{"formula": "orthorhombic Mg₄RhSn₂", "sg": "Cmmm, no. 65", "xc": "r2SCAN", "bulk modulus [GPa]": 66}
{"formula": "triclinic CrSi₄O₁₀", "sg": "P1̄, no. 2", "xc": "r2SCAN+U", "bulk modulus [GPa]": 41}
{"formula": "hexagonal Ca₅Ni₁₅B₄", "sg": "P6₃/mmc, no. 194", "xc": "r2SCAN", "bulk modulus [GPa]": 131}
{"formula": "pyrochlore-type Pd₂In₂O₇", "xc": "r2SCAN", "bulk modulus [GPa]": 213}
{"formula": "tetragonal ScTiP₂", "sg": "P4/mmm, no. 123", "xc": "SevenNet-0 (machine-learned potential)", "bulk modulus [GPa]": 118}
{"formula": "tetragonal TiNbRuAl₅", "sg": "P4/mmm, no. 123", "xc": "PET-OMat-S (machine-learned potential)", "bulk modulus [GPa]": 122}
{"formula": "molysite (ferric chloride)", "xc": "r2SCAN+U+rVV10", "bulk modulus [GPa]": 20}
{"formula": "tetragonal CaYPt₂", "sg": "P4/mmm, no. 123", "xc": "r2SCAN", "bulk modulus [GPa]": 88}
{"formula": "orthorhombic Pt₂GeSi", "sg": "Pmc2₁, no. 26", "xc": "PBEsol", "bulk modulus [GPa]": 179}
{"formula": "monoclinic ZrTiS₂Se₂", "sg": "P2/m, no. 10", "xc": "vdW-DF2", "bulk modulus [GPa]": 31}
{"formula": "monoclinic C₇H₇MgNO₆", "sg": "C2/c, no. 15", "xc": "r2SCAN+rVV10", "bulk modulus [GPa]": 34}
{"formula": "rhombohedral Bi₂S₃ (bismuth sulfide)", "sg": "R3̄m, no. 166", "xc": "r2SCAN+rVV10", "bulk modulus [GPa]": 35, "experiment": "Bi2S3 (Pnma): bulk modulus 36.6 GPa (pressure-volume equation of state)"}
{"formula": "tetragonal BaAu₂Bi₂", "sg": "I4/mmm, no. 139", "xc": "r2SCAN+rVV10", "bulk modulus [GPa]": 64}
{"formula": "Sr2FeCrAsO3", "sg": "P4/nmm", "xc": "r2SCAN", "bulk modulus [GPa]": 97}
{"formula": "triclinic C₇H₁₁MnN₅O₇", "sg": "P1̄, no. 2", "xc": "r2SCAN+rVV10", "bulk modulus [GPa]": 22}
{"formula": "InNi2Sn", "sg": "P4/mmm", "xc": "PBEsol", "bulk modulus [GPa]": 131}
{"formula": "tetragonal YScMg", "sg": "I4mm, no. 107", "xc": "r2SCAN", "bulk modulus [GPa]": 46}
{"formula": "rhombohedral CoPt₃Se₈", "sg": "R3̄m, no. 166", "xc": "r2SCAN+rVV10", "bulk modulus [GPa]": 54}
{"formula": "rhombohedral Hf₃TaC₂N₂", "sg": "R3̄m, no. 166", "xc": "PET-OMat-S (machine-learned potential)", "bulk modulus [GPa]": 262}
{"formula": "triclinic Er₂(SeO₃)₃ (erbium selenite)", "sg": "P1̄, no. 2", "xc": "r2SCAN", "bulk modulus [GPa]": 50}
{"formula": "BaMnF4", "sg": "Cmc21", "xc": "PBE+U, Reuss's bound, as under hydrostatic pressure", "bulk modulus [GPa]": 49}
{"formula": "perovskite SrIrO₃", "xc": "r2SCAN", "bulk modulus [GPa]": 189, "experiment": "bulk modulus 187.1 GPa"}
{"formula": "Sc2Pd2Zn", "sg": "Immm", "xc": "r2SCAN", "bulk modulus [GPa]": 114}
{"formula": "monoclinic VF₃·2H₂O", "sg": "P2₁/c, no. 14", "xc": "r2SCAN+U+rVV10", "bulk modulus [GPa]": 31}